* tetragonal barium lead molybdenum oxide (BaPbMo<sub>2</sub>O<sub>8</sub>) (I-4): revTPSS (remark: doubtful: it includes the strain energy of another functional's geometry) ΔE<sub>f</sub> -2.12 eV atom⁻¹
* monoclinic sodium copper selenide (Na<sub>3</sub>Cu<sub>4</sub>Se<sub>4</sub>) (P2/m): r2SCAN+rVV10 ΔE<sub>f</sub> -0.68 eV atom⁻¹
* tetragonal Ba-Pt-In compound BaPtIn (P4/nmm): r2SCAN ΔE<sub>f</sub> -0.76 eV atom⁻¹
* cubic lutetium tantalum nitride (Lu<sub>3</sub>TaN<sub>4</sub>) (Pm-3m): r2SCAN ΔE<sub>f</sub> -1.79 eV atom⁻¹
* monoclinic I1 K1 O3 (Pc): r2SCAN ΔE<sub>f</sub> -0.99 eV atom⁻¹; vs measured: I1 K1 O3 (P1): formation enthalpy -508.4 kJ/mol, or -1.054 eV/atom (298 K)
* trigonal Ru-Pt-Ni compound Ru<sub>2</sub>PtNi (P3m1): PET-OMat-S (machine-learned potential) ΔE<sub>f</sub> 0.03 eV atom⁻¹
* tetragonal lead mercury palladium selenide (Pb<sub>5</sub>Hg<sub>2</sub>Pd<sub>4</sub>Se<sub>5</sub>) (P4/mmm): r2SCAN ΔE<sub>f</sub> -0.39 eV atom⁻¹
* Bi2GeTe4 (R3m): r2SCAN+rVV10 ΔE<sub>f</sub> -0.18 eV atom⁻¹; vs measured: Bi2GeTe4 (R-3m): formation enthalpy -114 kJ/mol
* monoclinic iron cobalt boride (Fe<sub>5</sub>CoB<sub>2</sub>) (C2/m): r2SCAN ΔE<sub>f</sub> -0.16 eV atom⁻¹
* orthorhombic Ba3 O2 Te1 (Immm): r2SCAN ΔE<sub>f</sub> -2.56 eV atom⁻¹
* D022 MoNi<sub>3</sub>: PBE ΔE<sub>f</sub> -0.07 eV atom⁻¹
* orthorhombic silver gold selenide (Ag<sub>3</sub>AuSe<sub>2</sub>) (Cmme): HSE06 ΔE<sub>f</sub> -0.17 eV atom⁻¹; vs measured: Ag3AuSe2 (I4132): formation enthalpy -0.133 eV per atom (at 298 K, by galvanic cell measurements)
* Ba2Cu2I (P-6m2): r2SCAN+rVV10 ΔE<sub>f</sub> -0.67 eV atom⁻¹
* ZrNiGa (P-62m): r2SCAN ΔE<sub>f</sub> -0.69 eV atom⁻¹
* LaAl3 (Pm-3m), no spin: PBE ΔE<sub>f</sub> -0.30 eV atom⁻¹; vs measured: LaAl3 (P63/mmc): formation enthalpy -176 kJ/mol (powder, direct calorimetry)
* cubic Laves phase CaNi<sub>2</sub>: revPBE ΔE<sub>f</sub> -0.16 eV atom⁻¹
* Tl2GeSe3 (P-1): r2SCAN+rVV10 ΔE<sub>f</sub> -0.43 eV atom⁻¹
* tetragonal praseodymium protactinium oxide (PrPaO<sub>4</sub>) (I4<sub>1</sub>/amd): r2SCAN ΔE<sub>f</sub> -3.93 eV atom⁻¹
* orthorhombic C1 K1 N1 S1 (Ima2): r2SCAN ΔE<sub>f</sub> -0.51 eV atom⁻¹; vs measured: C1 K1 N1 S1 (Pbcm): formation enthalpy -0.5187 eV/atom (298 K)
* orthorhombic Na-In compound Na<sub>2</sub>In (Cmcm): r2SCAN+rVV10 ΔE<sub>f</sub> -0.16 eV atom⁻¹
* Sc2PC2 (I4/mmm): PBE ΔE<sub>f</sub> -0.48 eV atom⁻¹
* orthorhombic rubidium gadolinium oxide (Rb<sub>5</sub>GdO<sub>4</sub>) (Pmmn): r2SCAN ΔE<sub>f</sub> -1.78 eV atom⁻¹
* α-cristobalite SiO<sub>2</sub> (P4<sub>1</sub>2<sub>1</sub>2): TPSS (remark: doubtful: it includes the strain energy of another functional's geometry) ΔE<sub>f</sub> -2.89 eV atom⁻¹; vs measured: formation enthalpy -907.8 kJ/mol (alpha cristobalite, 298 K)
* hexagonal scandium gold carbide (ScAuC) (P6<sub>3</sub>mc): PET-OMat-S (machine-learned potential) ΔE<sub>f</sub> 0.08 eV atom⁻¹